DFT results

We ran r2SCAN+rVV10 on barium tartrate (space group #19) and found that its ratio of bulk modulus to shear modulus is 2.11, its compressional wave velocity is 4.80 km s⁻¹, its transverse wave speed c_T is 2.59 km s⁻¹, its Debye-averaged speed of sound is 2.89 km s⁻¹, its Debye temperature is 398 K and its lower limit of lattice thermal conductivity is 1.2 W/(m·K).
When SnY₂La (space group #63) is calculated with DFT (r2SCAN) (remark: metallic, and in good metals electrons carry most of the heat), the ratio of bulk modulus to shear modulus is 1.89, the compressional wave velocity is 3.88 km s⁻¹, the transverse wave speed c_T is 2.16 km s⁻¹, the Debye-averaged speed of sound is 2.41 km s⁻¹, the Debye temperature is 224 K and the lower limit of lattice thermal conductivity is 0.45 W/(m·K).
When SnInF₃ (space group #8) is calculated with r2SCAN+rVV10, the ratio of bulk modulus to shear modulus is 1.37, the compressional wave velocity is 2.05 km s⁻¹, the transverse wave speed c_T is 1.25 km s⁻¹, the Debye-averaged speed of sound is 1.38 km s⁻¹, the Debye temperature is 153 K and the lower limit of lattice thermal conductivity is 0.35 W/(m·K).
We ran DFT (r2SCAN) on G-phase Co₁₆Ta₆Si₇ (remark: metallic, and in good metals electrons carry most of the heat) and found that its ratio of bulk modulus to shear modulus is 1.73, its compressional wave velocity is 6.35 km s⁻¹, its transverse wave speed c_T is 3.63 km s⁻¹, its Debye-averaged speed of sound is 4.03 km s⁻¹, its Debye temperature is 526 K and its lower limit of lattice thermal conductivity is 1.5 W/(m·K).
When Zr₃Y₄O₁₂ (space group #2) is calculated with DFT (r2SCAN), the ratio of bulk modulus to shear modulus is 2.08, the compressional wave velocity is 7.16 km s⁻¹, the transverse wave speed c_T is 3.88 km s⁻¹, the Debye-averaged speed of sound is 4.33 km s⁻¹, the Debye temperature is 544 K and the lower limit of lattice thermal conductivity is 1.5 W/(m·K).
When CuNdS₂ (space group #14) is calculated with DFT (r2SCAN), the ratio of bulk modulus to shear modulus is 1.91, the compressional wave velocity is 4.92 km s⁻¹, the transverse wave speed c_T is 2.73 km s⁻¹, the Debye-averaged speed of sound is 3.04 km s⁻¹, the Debye temperature is 334 K and the lower limit of lattice thermal conductivity is 0.79 W/(m·K).
When Ti₂MnAg₂S₆ (space group #162) is calculated with DFT (r2SCAN), the ratio of bulk modulus to shear modulus is 3.39, the compressional wave velocity is 4.41 km s⁻¹, the transverse wave speed c_T is 2.03 km s⁻¹, the Debye-averaged speed of sound is 2.29 km s⁻¹, the Debye temperature is 254 K and the lower limit of lattice thermal conductivity is 0.66 W/(m·K).
When NiPt2Se6 (space group C2/m) is calculated with r2SCAN+rVV10, the ratio of bulk modulus to shear modulus is 1.94, the compressional wave velocity is 2.93 km s⁻¹, the transverse wave speed c_T is 1.62 km s⁻¹, the Debye-averaged speed of sound is 1.80 km s⁻¹, the Debye temperature is 192 K and the lower limit of lattice thermal conductivity is 0.44 W/(m·K).
When ZrZnSr₂S₅ (space group #36) is calculated with DFT (r2SCAN), the ratio of bulk modulus to shear modulus is 1.73, the compressional wave velocity is 4.83 km s⁻¹, the transverse wave speed c_T is 2.76 km s⁻¹, the Debye-averaged speed of sound is 3.06 km s⁻¹, the Debye temperature is 321 K and the lower limit of lattice thermal conductivity is 0.71 W/(m·K).
We ran r2SCAN+rVV10 on C₂₂H₂₆F₄I₂N₄O₂ (space group #2) and found that its ratio of bulk modulus to shear modulus is 2.15, its compressional wave velocity is 3.32 km s⁻¹, its transverse wave speed c_T is 1.78 km s⁻¹, its Debye-averaged speed of sound is 1.99 km s⁻¹, its Debye temperature is 277 K and its lower limit of lattice thermal conductivity is 0.84 W/(m·K).
We ran DFT (r2SCAN) on GaZnCaSr (space group #38) (remark: metallic, and in good metals electrons carry most of the heat) and found that its ratio of bulk modulus to shear modulus is 1.87, its compressional wave velocity is 3.73 km s⁻¹, its transverse wave speed c_T is 2.08 km s⁻¹, its Debye-averaged speed of sound is 2.32 km s⁻¹, its Debye temperature is 226 K and its lower limit of lattice thermal conductivity is 0.47 W/(m·K).
We ran r2SCAN+rVV10 on Bi₂Ba₄N (space group #139) (remark: metallic, and in good metals electrons carry most of the heat) and found that its ratio of bulk modulus to shear modulus is 2.09, its compressional wave velocity is 3.04 km s⁻¹, its transverse wave speed c_T is 1.65 km s⁻¹, its Debye-averaged speed of sound is 1.84 km s⁻¹, its Debye temperature is 164 K and its lower limit of lattice thermal conductivity is 0.32 W/(m·K).
When GaNiEr₃S₇ (space group #173) is calculated with DFT (r2SCAN), the ratio of bulk modulus to shear modulus is 1.73, the compressional wave velocity is 4.55 km s⁻¹, the transverse wave speed c_T is 2.60 km s⁻¹, the Debye-averaged speed of sound is 2.89 km s⁻¹, the Debye temperature is 318 K and the lower limit of lattice thermal conductivity is 0.74 W/(m·K).
When PtRhYCa (space group #99) is calculated with DFT (r2SCAN) (remark: metallic, and in good metals electrons carry most of the heat), the ratio of bulk modulus to shear modulus is 2.58, the compressional wave velocity is 3.94 km s⁻¹, the transverse wave speed c_T is 1.99 km s⁻¹, the Debye-averaged speed of sound is 2.23 km s⁻¹, the Debye temperature is 243 K and the lower limit of lattice thermal conductivity is 0.59 W/(m·K).
When Pt₃B (space group #182) is calculated with DFT (r2SCAN) (remark: metallic, and in good metals electrons carry most of the heat), the ratio of bulk modulus to shear modulus is 7.41, the compressional wave velocity is 4.02 km s⁻¹, the transverse wave speed c_T is 1.36 km s⁻¹, the Debye-averaged speed of sound is 1.55 km s⁻¹, the Debye temperature is 193 K and the lower limit of lattice thermal conductivity is 0.66 W/(m·K).
When SnRh₃Mg₂ (space group #164) is calculated with DFT (r2SCAN) (remark: metallic, and in good metals electrons carry most of the heat), the ratio of bulk modulus to shear modulus is 1.80, the compressional wave velocity is 5.56 km s⁻¹, the transverse wave speed c_T is 3.14 km s⁻¹, the Debye-averaged speed of sound is 3.49 km s⁻¹, the Debye temperature is 420 K and the lower limit of lattice thermal conductivity is 1.1 W/(m·K).
We ran DFT (r2SCAN) on Al₂RhFe (space group #123) (remark: metallic, and in good metals electrons carry most of the heat) and found that its ratio of bulk modulus to shear modulus is 1.65, its compressional wave velocity is 6.59 km s⁻¹, its transverse wave speed c_T is 3.82 km s⁻¹, its Debye-averaged speed of sound is 4.24 km s⁻¹, its Debye temperature is 537 K and its lower limit of lattice thermal conductivity is 1.4 W/(m·K).
We ran DFT (r2SCAN) on Zn₂Co₅SiB₂ (space group #127) (remark: metallic, and in good metals electrons carry most of the heat) and found that its ratio of bulk modulus to shear modulus is 1.92, its compressional wave velocity is 7.08 km s⁻¹, its transverse wave speed c_T is 3.92 km s⁻¹, its Debye-averaged speed of sound is 4.37 km s⁻¹, its Debye temperature is 608 K and its lower limit of lattice thermal conductivity is 1.8 W/(m·K).
When TeSe2 (space group C2/m) is calculated with r2SCAN+rVV10, the ratio of bulk modulus to shear modulus is 2.47, the compressional wave velocity is 2.64 km s⁻¹, the transverse wave speed c_T is 1.35 km s⁻¹, the Debye-averaged speed of sound is 1.52 km s⁻¹, the Debye temperature is 142 K and the lower limit of lattice thermal conductivity is 0.29 W/(m·K).
We ran DFT (r2SCAN) on EuNaS₂ (space group #166) and found that its ratio of bulk modulus to shear modulus is 1.59, its compressional wave velocity is 4.29 km s⁻¹, its transverse wave speed c_T is 2.51 km s⁻¹, its Debye-averaged speed of sound is 2.78 km s⁻¹, its Debye temperature is 288 K and its lower limit of lattice thermal conductivity is 0.63 W/(m·K).
We ran r2SCAN+rVV10 on Ca₆Se₅S (space group #12) and found that its ratio of bulk modulus to shear modulus is 1.44, its compressional wave velocity is 5.39 km s⁻¹, its transverse wave speed c_T is 3.24 km s⁻¹, its Debye-averaged speed of sound is 3.58 km s⁻¹, its Debye temperature is 363 K and its lower limit of lattice thermal conductivity is 0.77 W/(m·K).
We ran DFT (r2SCAN) on BiPtMg₂ (space group #123) (remark: metallic, and in good metals electrons carry most of the heat) and found that its ratio of bulk modulus to shear modulus is 9.66, its compressional wave velocity is 2.86 km s⁻¹, its transverse wave speed c_T is 0.86 km s⁻¹, its Debye-averaged speed of sound is 0.98 km s⁻¹, its Debye temperature is 106 K and its lower limit of lattice thermal conductivity is 0.33 W/(m·K).
We ran DFT (r2SCAN) on InAg₆Ba₁₂ (space group #204) (remark: metallic, and in good metals electrons carry most of the heat) and found that its ratio of bulk modulus to shear modulus is 1.67, its compressional wave velocity is 2.32 km s⁻¹, its transverse wave speed c_T is 1.34 km s⁻¹, its Debye-averaged speed of sound is 1.48 km s⁻¹, its Debye temperature is 126 K and its lower limit of lattice thermal conductivity is 0.23 W/(m·K).
Measurements on Co2Ca3O6 (R-3c) find a Debye temperature of 415 K (single crystal, calorimetric, relaxation calorimetry). When Co₂Ca₃O₆ (space group #15) is calculated with r2SCAN+U, the ratio of bulk modulus to shear modulus is 1.66, the compressional wave velocity is 7.05 km s⁻¹, the transverse wave speed c_T is 4.08 km s⁻¹, the Debye-averaged speed of sound is 4.52 km s⁻¹, the Debye temperature is 602 K and the lower limit of lattice thermal conductivity is 1.7 W/(m·K).